First-principles data

Compound; Symmetry; Case; Theory; Remark; Result; experiment
As2In3P; P4/mmm; at the lattice parameters of In3PSb2; OFR2; -; calculated electronic band gap 0.0 eV; unstrained As2In3P (alloy, F-43m): band gap 0.7 eV (0 K, transmission edge and photoluminescence)
Bi2IrO6; P4_2/mnm; -; r2SCAN; -; magnitude of the Ir spin magnetic moment with spin-orbit coupling 0.51 μB; -
GeIn2Te4; I-4; valence-band holes; r²SCAN with spin–orbit coupling; The undoped crystal's own electrons and holes change the coefficient by 10 μV/K or more up to 10¹⁸ per cm³ at 600 K and up to 10¹⁹ at 900 K, and the second set's often at heavier doping and lower temperature too. Those values, of which some even have their sign reversed, hang on the gap, and on giving electrons and holes the same relaxation time. r2SCAN usually makes a gap too narrow. HSE06 gives these bands a gap of 0.99 eV; "Seebeck coefficient at 900 K and a carrier concentration of 1e+18 cm⁻³ -22 μV K⁻¹; Seebeck coefficient at 900 K and a carrier concentration of 1e+19 cm⁻³ 342 μV K⁻¹; Seebeck coefficient at 900 K and a carrier concentration of 1e+20 cm⁻³ 329 μV K⁻¹; Seebeck coefficient at 900 K and a carrier concentration of 1e+21 cm⁻³ 134 μV K⁻¹"; -
bilayer MgAl2Te4; -; -; r²SCAN+rVV10; -; "normal stiffness 31.5 GPa/nm; tangential stiffness 8.5 GPa/nm; vdW gap between facing atomic planes 3.576 Å"; -
Pt2Si3; P6_3/mmc; +1% uniaxial deformation along [11-20]; r2SCAN; -; "lattice constant c 12.01 Å; density 9.880 g cm⁻³; average nearest-neighbor distance ⟨dNN⟩ 2.464 Å; d_min(Si–first shell) 2.420 Å; longest center-to-vertex distance in the Si coordination polyhedron 2.745 Å; average strain perpendicular to the loading direction -0.380 %"; Pt2Si3 (P63/mmc): a = 3.841, c = 11.924 Å (film, X-ray diffraction)
AlAuCr4S8; F-43m; -; r2SCAN; -; volume per atom 18 Å^3/atom; -
LuMn6Sn6; P6/mmm; -; r2SCAN; -; magnitude of the Mn spin magnetic moment with spin-orbit coupling 3.55 μB; -
B2Co7U3; P6_3/mmc; -; r2SCAN; -; "E_hull 0.0 meV per atom; cohesive energy (E_coh) 5.40 eV atom⁻¹; density 12.96 g cm⁻³; formation energy E_f calculated with spin–orbit coupling (SOC) -0.282 eV atom⁻¹"; density 12.73 g/cm³ (Dy3Ni7B2 type, X-ray diffraction)